Compound, Symmetry, Case, Theory, Remark, Result, expt.
Ba2Sr5Zn, "Pbam, No. 55", -, r2SCAN, -, μ_0M 0.022 T; spin polarization P at the Fermi energy -35 %, -
Ce3CuSiS7, P63, at 600 K, r2SCAN, -, lattice thermal conductivity along the a axis 1.1 W/m·K; lattice contribution to the b-axis thermal conductivity 1.1 W/m·K; c-axis lattice thermal conductivity 1.5 W/m·K, -
K2CdZrO4, "P2/m, No. 10", -, HSE06, -, calculated bandgap 4.0 eV, -
trilithium hexahydroaluminate (Li3AlH6), "R-3, No. 148", at 300 kelvin, r2SCAN, -, phonon thermal conductivity (κ_ph) 7.0 W/m·K; lattice thermal conductivity κ_l in the absence of isotopic disorder 7.0 W/m·K; lattice thermal conductivity of a polycrystal with 100 nm grains 5.2 W/m·K; phononic thermal diffusivity 3.0 mm²/s; isochoric heat capacity Cv 2.29 MJ/(m³ K); heat-capacity-weighted relative anharmonic linewidth (% of phonon frequency) 5.4, -
Rb4MgAs2, R-3m, -, r²SCAN+rVV10, -, electron effective mass m* 0.24 m_0, -
Ca4P, Pm-3m, -, r²SCAN+rVV10, -, plasma frequency 1.50 eV; square root of the mean-square Fermi velocity 2.25 ×10⁵ m/s; figure of merit ρ_0λ 59.6 ×10⁻¹⁶ Ω m²; current spin polarisation P -54 %, -
Zr2TiSe6, C2/m, -, HSE06 with spin–orbit coupling, -, intrinsic Seebeck coefficient at 300 K with DOS scattering 720 uV/K; intrinsic Seebeck coefficient at 600 K with DOS scattering 364 uV/K; intrinsic Seebeck coefficient at 900 K with DOS scattering 252 uV/K, -
Na2MnTiS4, P2/m, at 300 K, r2SCAN, -, lattice thermal conductivity along the a axis 1.6 W/m·K; lattice contribution to the b-axis thermal conductivity 2.5 W/m·K; c-axis lattice thermal conductivity 1.4 W/m·K, -
P2TeO6F2, P-3, holes, r²SCAN with spin–orbit coupling, -, Seebeck coefficient at 900 K and a carrier concentration of 1e+18 cm⁻³ 780 uV/K; Seebeck coefficient at 900 K and a carrier concentration of 1e+19 cm⁻³ 581 uV/K; Seebeck coefficient at 900 K and a carrier concentration of 1e+20 cm⁻³ 383 uV/K; Seebeck coefficient at 900 K and a carrier concentration of 1e+21 cm⁻³ 188 uV/K, -
La3Pt4Ga4, "Immm, No. 71", "(001) surface plane, terminated by LaPt2 over La", r2SCAN, -, work function φ 3.5 eV, -
Ca5CdSe6, "C2/m, No. 12", -, r²SCAN+rVV10, -, electron effective mass m* along a direction tilted 2° from the reciprocal axis a* 0.34 m_0; conduction-band effective mass at 2° from the c axis 0.41 m_0; b-axis electron effective mass 0.42 m_0, -
PbGe3Se4, "Pm, No. 6", -, r²SCAN+rVV10, -, mean Pb Bader volume 24.5 Å3; mean Ge Bader volume 20.2 Å3; mean Se Bader volume 28.2 Å3, -
Ba3Si2As4, C2/c, electrons, r²SCAN with spin–orbit coupling, "The undoped crystal's own electrons and holes change the coefficient by 10 μV/K or more up to 10¹⁸ per cm³ at 900 K, and the second set's often at heavier doping and lower temperature too. Those values hang on the gap, and on giving electrons and holes the same relaxation time. r2SCAN usually makes a gap too narrow. HSE06 gives these bands a gap of 1.32 eV", (PF/τ)_max (300 K) 8.3 ×10¹⁰ W/(m K² s); (PF/τ)_max (600 K) 23 ×10¹⁰ W/(m K² s); (PF/τ)_max (900 K) 35 ×10¹⁰ W/(m K² s), -
2H-tungsten(IV) selenide, "P63/mmc, No. 194", at 0.5 GPa, LDA, -, mean atomic volume 19 Å^3/atom, WSe2 (P63/mmc) at ambient pressure: volume 20.26 Å³/atom (diffraction)
AgAsO4, "C2/c, No. 15", at 300 kelvin, r2SCAN, -, ω at 50% κ_ph accumulation 52 cm-1; ω at 90% κ_ph accumulation 179 cm-1, -
Sr3InAlSi2, "Imm2, No. 44", -, r2SCAN, -, CIE 1976 lightness 71; a* (CIELAB colour) -2; color parameter b* -1; chroma C* 3, -
V4PdPt5, "P4/mmm, No. 123", -, r2SCAN, -, mean atomic volume 14 Å^3/atom, -
VMo3, "Fm-3m, No. 225", -, LDA, without LO-TO splitting, highest phonon wavenumber at q = 0 (without LO–TO splitting) 279 cm-1, -
CsMnInBr4, "P21/m, No. 11", -, r²SCAN+U+rVV10, -, absolute value of eQV_zz/h at the manganese nucleus 13.6 MHz; highest Mn NQR frequency 3.75 MHz; V_zz(In) -3.75 ×10²¹ V/m²; η_Q(In) 0.92; absolute value of eQV_zz/h at the indium nucleus 70.0 MHz; highest In NQR frequency 10.8 MHz, -
MgMnTeO6, "P312, No. 149", -, HSE06, not the ground state, minimum optical phonon frequency ω_min at the Γ point (imaginary modes negative) 191.4 cm-1, -
Ca3Mg4Ga4, Immm, -, r2SCAN, -, superconducting gap Δ 0.063 meV; λ_L 61 nm; ξ 1100 nm; renormalized Sommerfeld coefficient γ_0(1 + λ_ep) 21 mJ/(K² mol of formula units); total DOS at the Fermi level (both spins) 0.57 per eV per atom; ħω_p 3.9 eV, -
WP, P-6m2, -, r2SCAN, -, V_zz(W) -2.12 ×10²¹ V/m²; η_Q(W) 0.00; V_zz(P) -0.22 ×10²¹ V/m²; η_Q(P) 0.00, -
Ca4Au3Sn, "R-3m, No. 166", -, r2SCAN, -, formation energy per atom -0.8 eV per atom, -
Mo2IrPd, Pmm2, 193Ir Mössbauer spectrum, r2SCAN, -, Ir isomer shift relative to Ir metal 1.15 mm/s, -
CaCuMg14O16, "Pmmm, No. 47", -, r²SCAN+U, -, formation energy per atom -2.9 eV per atom, -
ZnGa2SeS3, "P1, No. 1", conduction electrons, HSE06 with spin–orbit coupling, -, Seebeck coefficient at 900 K and a carrier concentration of 1e+18 cm⁻³ -455 uV/K; Seebeck coefficient at 900 K and a carrier concentration of 1e+19 cm⁻³ -262 uV/K; Seebeck coefficient at 900 K and a carrier concentration of 1e+20 cm⁻³ -114 uV/K, -
alpha-cristobalite GeO2, P41212, -2.4% uniaxial strain along [110], M11-L, -, calculated minimum direct band gap 3.961 eV, "unstrained GeO2 (rutile, P42/mnm): band gap 4.68 eV"
Ba2CuMo2F14, "C2/c, No. 15", -, r²SCAN+U, -, mass per unit volume 4.58 g/cm^3, -
Cs2TlI3, "Immm, No. 71", -, r²SCAN shifted to the HSE06 gap with spin–orbit coupling, -, direct absorption edge (α = 1 μm⁻¹) 3.64 eV; calculated onset–gap separation (E_onset − E_gap) 0.05 eV; direct absorption edge (α = 10 μm⁻¹) 3.68 eV; optical absorption coefficient for vertical transitions at a wavelength of 589 nm 0.00 per μm; ideal PCE at 0.5 μm absorber thickness (direct transitions only) 0.7 %, -
ordered Ga0.2Al0.8Sb, "Imm2, No. 44", -, HSE06, -, calculated minimum direct band gap 1.81 eV; mass per unit volume 4.46 g/cm^3; energy relative to competing phases 2 meV atom⁻¹, "Ga0.2Al0.8Sb (alloy, F-43m): band gap 1.49 eV (300 K, cast ingot, p-type 8.6e17 to 2.8e18 cm-3, optical)"
SrGe(PO4)2, "C2/c, No. 15", -, r2SCAN, -, C44 75.7 GPa; C55 45.1 GPa; C66 57.0 GPa; C15 17.2 GPa; C25 -1.3 GPa; C35 5.2 GPa, -
RbKCrS3, "C2/c, No. 15", -, r²SCAN+rVV10, -, convex hull distance ΔE_hull 78 meV atom⁻¹; cohesive energy 3.60 eV per atom; mass per unit volume 2.87 g/cm^3, -